SrCaMgSbAs (Cmc2₁, no. 36) | r2SCAN+rVV10 | gap slope with pressure: -62.3 meV/GPa | calculated gap slope with log volume: 2.67 eV | calculated least direct gap slope with log volume: 2.12 eV | hydrostatic bulk modulus: 42.8 GPa
Bi₂Te₃ (P3̄m1, no. 164) | r2SCAN+rVV10 | gap slope with pressure: -103 meV/GPa | calculated gap slope with log volume: 2.85 eV | calculated least direct gap slope with log volume: 2.85 eV | hydrostatic bulk modulus: 27.6 GPa; vs experiment: Bi2Te3 (R-3m): pressure slope of the gap -20 meV/GPa, bulk modulus 28.1 GPa (powder, equation-of-state fit below 3.2 GPa)